Benchmark for CaAl2O4 (P21/c)

### Volume
| source | value | notes |
|---|---|---|
| SCAN | 12.38 Å³/atom | calculated |
| r²SCAN | 12.48 Å³/atom | calculated |
| PBEsol | 12.43 Å³/atom | calculated |
| HSEsol | 12.24 Å³/atom | calculated |
| r2SCANh | 12.41 Å³/atom | calculated |
| HSE06 | 12.58 Å³/atom | calculated |
| r2SCAN+rVV10 | 12.34 Å³/atom | calculated |
| expt. | 12.76 Å³/atom | diffraction |
| expt. | 12.73 Å³/atom | diffraction |

### Formation energy
| source | value | notes |
|---|---|---|
| r2SCANh | -3.34 eV/atom | calculated |
| SCAN | -3.36 eV/atom | calculated |
| HSE06 | -3.161 eV/atom | calculated |
| HSEsol | -3.227 eV/atom | calculated |
| PBEsol | -3.081 eV/atom | calculated |
| r²SCAN | -3.316 eV/atom | calculated |
| r2SCAN+rVV10 | -3.354 eV/atom | calculated |
| expt. | -2321.3 kJ/mol, or -3.4369 eV/atom | formation enthalpy, 298 K |
| expt. | -2326.3 kJ/mol, or -3.4444 eV/atom | formation enthalpy, 298.15 K |

### Thermal expansion at 300 K
| source | value | notes |
|---|---|---|
| r2SCAN, quasi-harmonic to first order | 8.7 10⁻⁶/K | calculated |
| r²SCAN | 9.3 10⁻⁶/K | calculated |
| expt. | 6.5 10⁻⁶/K | 273 to 1073 K |
| expt. | 6.8 10⁻⁶/K | 273 to 1473 K |

### Density
| source | value | notes |
|---|---|---|
| PBEsol | 3.02 g/cm³ | calculated |
| SCAN | 3.03 g/cm³ | calculated |
| HSEsol | 3.06 g/cm³ | calculated |
| HSE06 | 2.98 g/cm³ | calculated |
| r²SCAN | 3 g/cm³ | calculated |
| r2SCANh | 3.02 g/cm³ | calculated |
| r2SCAN+rVV10 | 3.04 g/cm³ | calculated |
| expt. | 2.98 g/cm³ | monoclinic, 298 K |

### Heat capacity at 300 K
| source | value | notes |
|---|---|---|
| r2SCAN, quasi-harmonic to first order, at constant pressure, with the electrons' part, if any | 121.1 J/(K mol CaAl2O4) | calculated |
| expt. | 120.6 J/(mol K) | heat capacity, 298 K |
| expt. | 118 J/(mol K) | heat capacity, powder, 298 K, adiabatic calorimetry |
| expt. | 120.8 J/(mol K) | heat capacity, 298.15 K |